Simulation summary

Formula & Space group & Case & Method & Remark & Result & lab value \\
\hline
LaGaTeO$_6$ & P-31c, no. 163 & holes & r2SCAN + spin-orbit coupling & - & thermoelectric power at 900 K and a carrier density of 1e+18 cm⁻³ 866 uV/K; thermoelectric power at 900 K and a carrier density of 1e+19 cm⁻³ 668 uV/K; thermoelectric power at 900 K and a carrier density of 1e+20 cm⁻³ 470 uV/K; thermoelectric power at 900 K and a carrier density of 1e+21 cm⁻³ 272 uV/K & - \\
Fe$_3$NiSb$_4$ & P2/m, no. 10 & - & r2SCAN & - & stiffness coefficient c$_{44}$ 35.8 GPa; stiffness coefficient c$_{55}$ 66.1 GPa; stiffness coefficient c$_{66}$ 69.7 GPa; stiffness coefficient c$_{15}$ -0.9 GPa; stiffness coefficient c$_{25}$ 4.3 GPa; stiffness coefficient c$_{35}$ -7.5 GPa & - \\
HgGa$_2$Se$_3$S & P1, no. 1 & - & r2SCAN+rVV10 shifted to the HSE06 gap & - & computed absorption onset relative to the band gap 0.06 eV; photon energy hν at the 10 per micron onset of direct absorption 3.07 eV; direct absorption coefficient at 589 nm 0.94 per μm; ideal solar cell efficiency for a 0.5 μm thick absorber with direct absorption only 19.6 % & - \\
LaNaOS & P4/nmm, no. 129 & - & PBEsol & - & lowest optical phonon frequency at Γ (imaginary shown as negative) 58.87 cm-1; orientationally averaged electronic relative permittivity ε$_r$,∞ 5.067; static refractive index n(0) averaged over directions 2.251; Δn (n$_e$ − n$_o$) -0.110 & - \\
Cs2HgI4 & P21/m & (010) surface, ending in I over Cs2HgI2, from the bulk band edges & HSE06 & - & surface EA 3.53 eV & - \\
Co21Ga2B6 & Fm-3m & at 300 K & r2SCAN & - & third-order anharmonic force in classically sampled thermal configurations as a percent of the harmonic force 18; percentage contribution of four-phonon processes to the scattering of heat-carrying phonons 9; off-diagonal contribution to lattice thermal conductivity in percent 10 & - \\
fluorite CaF$_2$(110) deposited on orthorhombic SrBi$_2$Ta$_2$O$_9$(100), fit 2 & - & - & r2SCAN+rVV10 & - & shortest interatomic distance across the interface 2.21 Å & - \\
PdCu$_5$Ag$_3$ & Imm2, no. 44 & - & r2SCAN & - & ΔH$_f$ 0.05 eV/atom & - \\
CrTi$_2$Te$_6$ & C2/m, no. 12 & - & r2SCAN+rVV10 & - & per-atom electron population of the occupied Cr(3d) states 4.9; occupied Cr 3d band centre relative to E$_F$ -2.04 eV; per-atom electron population of the occupied Ti(3d) states 2.8; occupied Ti 3d band centre relative to E$_F$ -2.26 eV; per-atom electron population of the occupied Te(5s) states 1.8; occupied Te 5s band centre relative to E$_F$ -11.04 eV & - \\
ScNb$_5$Mo$_6$ & Immm, no. 71 & - & r2SCAN & - & plasma energy ħω_p 5.78 eV; root-mean-square Fermi velocity 4.87 ×10⁵ m/s; electrical resistivity times electron MFP 8.02 ×10⁻¹⁶ Ω m²; minimum plasma frequency 5.29 eV; maximum Drude plasma frequency 6.53 eV; ρ$_{0λ}$ along the best axis 6.41 ×10⁻¹⁶ Ω m² & - \\
Ga3Al2AsSb4 & R3m & - & r2SCAN & - & lowest optical phonon frequency at Γ (imaginary shown as negative) 35.64 cm-1 & - \\
InGeTaS5 & P-1 & (102) surface, ending in GeS2 over S, from the bulk band edges & r2SCAN & - & surface ionization potential (IP) 6.05 eV & - \\
C$_{12}$H$_8$FeN$_{10}$ & C2/m, no. 12 & holes & HSE06 + spin-orbit coupling & - & maximum PF/τ at room temperature 31 ×10¹⁰ W/(m K² s); maximum PF/τ at 600 K 43 ×10¹⁰ W/(m K² s); maximum PF/τ at 900 K 44 ×10¹⁰ W/(m K² s) & - \\
CdZn$_4$Te$_4$S & Imm2, no. 44 & S vacancy defect (Vac$_\text{S}$) & DD-RSH-CAM & - & trap level E$_t$ − E$_v$ (2+/0) 0.63 eV; trap depth E$_c$ − E$_t$ (2+/0) 1.80 eV; acceptor ionization energy (0/-) 1.89 eV; trap depth E$_c$ − E$_t$ (0/-) 0.54 eV; trap level E$_t$ − E$_v$ (-/2-) 2.01 eV; trap depth E$_c$ − E$_t$ (-/2-) 0.42 eV & - \\
Ba$_3$GdScS$_6$ & R-3c, no. 167 & - & r2SCAN+rVV10 & - & Gd NQCC (absolute value) 587 MHz; highest Gd NQR frequency 294 MHz; Sc-site V$_{zz}$ -0.93 ×10²¹ V/m²; η$_Q$(Sc) 0.00; Sc NQCC (absolute value) 4.94 MHz; highest Sc NQR frequency 1.06 MHz & - \\
La$_3$Ni$_7$Ga$_2$ & R-3m, no. 166 & - & r2SCAN & - & imaginary part of the dielectric constant due to interband transitions at 3 eV 15; imaginary part of the dielectric constant due to interband transitions at 5 eV 8.3 & - \\
α-CoI2 & P-3m1 & - & HSEsol & - & a-axis lattice constant 4.005 Å; c-axis length 6.823 Å & a = 3.96 Å \\
Si-I & - & complex of Te on a lattice site and B on a lattice site (Te$_\text{Si}$–B$_\text{Si}$) & HSE06 & shallow levels aren't counted & highest stable charge state q$_{max}$ 1 e; most negative stable charge state 0 e & - \\
KHSeO$_3$ & P-1, no. 2 & - & r2SCAN & - & average Bader charge of K 0.88 e; average Bader charge of H 0.63 e; average Bader charge of Se 2.00 e; average Bader charge of O -1.17 e & - \\
ordered ZrTe$_{0.25}$Se$_{1.75}$ & P3m1, no. 156 & - & r2SCAN+rVV10 & - & volumetric mass density 5.46 g/cm^3; formation energy with respect to competing phases 6 meV per atom; cohesive energy E$_c$ 5.28 eV/atom & - \\
Y$_2$Ir$_4$CuSi$_3$ & P-4m2, no. 115 & - & r2SCAN & - & C$_{abs}$/V of a small sphere in water (400–700 nm) 15 μm²/μm³; C$_{abs}$/V of a small sphere in water (700–1350 nm) 5.2 μm²/μm³ & - \\
Ba$_2$PdPt$_3$ & R-3m, no. 166 & - & r2SCAN & - & nearest-neighbour spacing d(Pt–Pt) 2.81 Å; first-neighbor distance r(Pd–Pt) 2.85 Å; first-neighbor distance r(Ba–Pd) 3.30 Å & - \\
Mg$_6$IrZn$_{12}$ & R-3, no. 148 & - & r2SCAN & - & per-atom electron population of the occupied Ir(5d) states 8.7; occupied Ir 5d band centre relative to E$_F$ -2.92 eV; per-atom electron population of the occupied Zn(3d) states 10; occupied Zn 3d band centre relative to E$_F$ -7.68 eV & - \\
Mg$_2$Rh$_5$SiB$_2$ & P4/mbm, no. 127 & - & r2SCAN & - & per-atom electron population of the occupied Rh(4d) states 8.4; occupied Rh 4d band centre relative to E$_F$ -3.29 eV; per-atom electron population of the occupied Si(3p) states 2.8; occupied Si 3p band centre relative to E$_F$ -4.66 eV; per-atom electron population of the occupied B(2p) states 2.5; occupied B 2p band centre relative to E$_F$ -4.85 eV & - \\